Simulation summary

Compound & Symmetry & Case & Method & Remark & Result & observed \\
\hline
WMoN2 & Imm2 & (100) surface, 5.7 Å film & r²SCAN & doubtful & density of electronic states g(E) within roughly 0.2 eV on either side of the Fermi level 0.270 states/eV per atom & - \\
tungsten monoboride & P-6m2, #187 & - & r²SCAN & - & density of electronic states g(E) within roughly 0.2 eV on either side of the Fermi level 0.804 states/eV per atom; average v$_F$ 4.422 10⁵ m/s & - \\
MnP & Pnma & - & PBEsol & - & density of electronic states g(E) within roughly 0.2 eV on either side of the Fermi level 0.612 states/eV per atom; spin polarization around the Fermi energy -26.26 %; maximum local spin moment 1.308 μB & ordered moment = 1.29 μB (for Mn) \\
lithium nickel oxide & I4$_1$/amd, #141 & (001)-oriented surface, 8.3 Å film & PBE & - & density of electronic states g(E) within roughly 0.2 eV on either side of the Fermi level 0.486 states/eV per atom & - \\
intermetallic ScAg$_4$ & I4/m, #87 & - & LDA & - & density of electronic states g(E) within roughly 0.2 eV on either side of the Fermi level 0.330 states/eV per atom & - \\
Ga$_2$NP & P3m1, #156 & -1% biaxial strain in the (0001) plane & PBEsol & - & density of electronic states g(E) within roughly 0.2 eV on either side of the Fermi level 0.086 states/eV per atom; E$_{strained}$ − E$_{unstrained}$ 2.360 meV/atom; half-trace of the in-plane stress tensor (compression negative) -2.412 GPa & - \\
fcc gold & - & - & r²SCAN & - & density of electronic states g(E) within roughly 0.2 eV on either side of the Fermi level 0.270 states/eV per atom; average v$_F$ 14.23 10⁵ m/s; Hill-averaged shear modulus G$_H$ 18.22 GPa; E$_{Hill}$ 52.58 GPa; elastic modulus C$_{11}$ 168.9 GPa; elastic modulus C$_{12}$ 147.4 GPa & shear modulus = 27.8 GPa (298 K), Young's modulus = 79 GPa (annealed), C11 = 186 GPa (single crystal, 298 K, adiabatic), C12 = 157 GPa (fcc) \\
hcp zirconium & - & -3.6% biaxial strain in the (0001) plane, other dimensions held & r²SCAN & - & density of electronic states g(E) within roughly 0.2 eV on either side of the Fermi level 0.856 states/eV per atom; average v$_F$ 3.779 10⁵ m/s; E$_{strained}$ − E$_{unstrained}$ 44.70 meV/atom; half-trace of the in-plane stress tensor (compression negative) -8.698 GPa & - \\
intermetallic Ba$_3$Sr & Fm-3m, #225 & (110)-oriented surface, 6.8 Å film & PBE+D3(BJ) & - & density of electronic states g(E) within roughly 0.2 eV on either side of the Fermi level 1.478 states/eV per atom & - \\
intermetallic TiRu$_2$Ta & P4/mmm, #123 & - & r²SCAN & - & density of electronic states g(E) within roughly 0.2 eV on either side of the Fermi level 0.769 states/eV per atom; average v$_F$ 3.547 10⁵ m/s; Hill-averaged shear modulus G$_H$ 91.15 GPa; E$_{Hill}$ 243.8 GPa; elastic modulus C$_{11}$ 372.8 GPa; elastic modulus C$_{12}$ 178.3 GPa & - \\
VAs & P63/mmc & on the lattice of VP & TPSS & - & density of electronic states g(E) within roughly 0.2 eV on either side of the Fermi level 0.524 states/eV per atom; average v$_F$ 2.707 10⁵ m/s & - \\
CsCl-type cobalt aluminide & - & at 15 GPa & WC & - & density of electronic states g(E) within roughly 0.2 eV on either side of the Fermi level 0.362 states/eV per atom; average v$_F$ 3.508 10⁵ m/s; isotropically averaged Drude plasma energy 4.204 eV; direction-averaged resistivity scaling figure of merit (ρ$_{0λ}$) 16.51 10⁻¹⁶ Ω m² & - \\
δ′-NbN & P63/mmc & +2.4% biaxial strain in the (0001) plane & PBE & - & density of electronic states g(E) within roughly 0.2 eV on either side of the Fermi level 0.237 states/eV per atom; average v$_F$ 4.908 10⁵ m/s & - \\
lanthanum gold germanide (LaAuGe) & P6$_3$mc, #186 & at 0.5 GPa & r²SCAN & doubtful & density of electronic states g(E) within roughly 0.2 eV on either side of the Fermi level 0.194 states/eV per atom & - \\
hexagonal close-packed osmium & - & - & revTPSS & - & density of electronic states g(E) within roughly 0.2 eV on either side of the Fermi level 0.580 states/eV per atom; average v$_F$ 8.071 10⁵ m/s & - \\
intermetallic ReAl$_2$ & P6$_3$/mmc, #194 & - & PBEsol & - & density of electronic states g(E) within roughly 0.2 eV on either side of the Fermi level 0.330 states/eV per atom; Hill-averaged shear modulus G$_H$ 51.16 GPa; E$_{Hill}$ 136.6 GPa; elastic modulus C$_{11}$ 148.5 GPa; elastic modulus C$_{12}$ 118.9 GPa; elastic modulus C$_{13}$ 136.0 GPa & - \\
B2 rhodium aluminide & - & at 6 GPa & AM05 & - & density of electronic states g(E) within roughly 0.2 eV on either side of the Fermi level 0.246 states/eV per atom; average v$_F$ 5.974 10⁵ m/s; isotropically averaged Drude plasma energy 4.978 eV; direction-averaged resistivity scaling figure of merit (ρ$_{0λ}$) 16.92 10⁻¹⁶ Ω m² & - \\
intermetallic Cs$_2$BiPb$_3$ & R-3m, #166 & - & PBE & doubtful & density of electronic states g(E) within roughly 0.2 eV on either side of the Fermi level 0.545 states/eV per atom & - \\
B1 zirconium carbide & - & +2.25% biaxial strain in the (001) plane, other dimensions held & r²SCAN & - & density of electronic states g(E) within roughly 0.2 eV on either side of the Fermi level 0.134 states/eV per atom; isotropically averaged Drude plasma energy 3.176 eV; basal-plane Drude plasma energy ħω_p 3.184 eV; free-carrier plasma energy in the c direction 3.159 eV; direction-averaged resistivity scaling figure of merit (ρ$_{0λ}$) 33.23 10⁻¹⁶ Ω m²; basal-plane resistivity scaling figure of merit (ρ$_{0λ}$) 32.82 10⁻¹⁶ Ω m² & - \\
B2 RuGa & Pm-3m & - & PBE & - & density of electronic states g(E) within roughly 0.2 eV on either side of the Fermi level 0.959 states/eV per atom; average v$_F$ 4.534 10⁵ m/s & - \\
Ta$_2$Mo$_2$CN & I-4m2, #119 & (100)-oriented surface, 8.7 Å film & r²SCAN & - & density of electronic states g(E) within roughly 0.2 eV on either side of the Fermi level 0.700 states/eV per atom & - \\
Mo6C5 & C2/m & (110) surface, 4.4 Å film & LDA & - & density of electronic states g(E) within roughly 0.2 eV on either side of the Fermi level 0.811 states/eV per atom & - \\
intermetallic NiRuAl$_2$ & P4/mmm, #123 & - & PBEsol & - & density of electronic states g(E) within roughly 0.2 eV on either side of the Fermi level 0.351 states/eV per atom; average v$_F$ 5.318 10⁵ m/s; Hill-averaged shear modulus G$_H$ 108.7 GPa; E$_{Hill}$ 274.3 GPa; elastic modulus C$_{11}$ 303.1 GPa; elastic modulus C$_{12}$ 141.1 GPa & - \\
sodium & Im-3m, #229 & - & PBE & - & density of electronic states g(E) within roughly 0.2 eV on either side of the Fermi level 0.462 states/eV per atom; average v$_F$ 10.69 10⁵ m/s; isotropically averaged Drude plasma energy 5.986 eV; direction-averaged resistivity scaling figure of merit (ρ$_{0λ}$) 14.16 10⁻¹⁶ Ω m² & plasma energy = 5.7 eV (Drude fit to optical data) \\